Cu$_2$CoLa$_3$ [Pnma] was studied in DFT (r2SCAN), where its calculated band-gap energy equals 0.00 eV. gallium(II) sulfide [R$\bar{3}$m] was studied in HSE06+D3, where its calculated band-gap energy equals 2.24 eV. When GaS (3-layer polytype, R-3m) is measured, the band gap is 2.55 eV (film, room-temperature photoluminescence). Within hybrid DFT (HSE06), a substitutionally disordered alloy of HgS$_{0.619}$Te$_{0.381}$ [P3$_2$21] is found to have a calculated band-gap energy of 1.56 eV. AlZnV$_3$TiC$_2$ [Cm] was studied in hybrid DFT (HSE06), where its calculated band-gap energy equals 0.00 eV. Within hybrid DFT (HSE06), C22H36N6NiO2S4 [P-1] is found to have a calculated band-gap energy of 2.22 eV. GaInAg$_2$Te$_4$ [I$\bar{4}$2m] was studied in r2SCAN+rVV10, where its calculated band-gap energy equals 0.20 eV. Experiment gives AgGa0.5In0.5Te2 (alloy, I-42d) a band gap of 1.14 eV (film, optical absorption). Within DFT (r2SCAN), Nb3Cr3C [Fd-3m] is found to have a calculated band-gap energy of 0.00 eV. Bi$_4$Se$_4$I$_3$Cl [Pm] was studied in HSE06@PBE, where its calculated band-gap energy equals 2.17 eV. the SnCoMn$_2$ (1 1 0) surface [F$\bar{4}$3m] (4.2 Å thick film) was studied in optPBE-vdW, where its calculated band-gap energy equals 0.00 eV. Within hybrid DFT (HSE06), Pd$_2$BaO$_4$ [I4$_1$/a] is found to have a calculated band-gap energy of 0.51 eV. Within hybrid DFT (HSE06), CaBi2OsO8 [P2/m] is found to have a calculated band-gap energy of 0.20 eV. Within GW (G0W0 from r2SCAN), BeZn$_3$Se$_4$ [P$\bar{4}$3m] is found to have a calculated band-gap energy of 3.39 eV. scheelite-type zirconium germanate was studied in hybrid DFT (HSE06), where its calculated band-gap energy equals 5.78 eV. Ni2AuSe4 [P-1] was studied in DFT (r2SCAN), where its calculated band-gap energy equals 0.00 eV. Within hybrid DFT (HSE06), ZrSnGe2O8 [Imm2] is found to have a calculated band-gap energy of 3.47 eV. Within hybrid DFT (HSE06), Zr$_2$CoNaF$_{11}$ [C2/m] is found to have a calculated band-gap energy of 5.16 eV.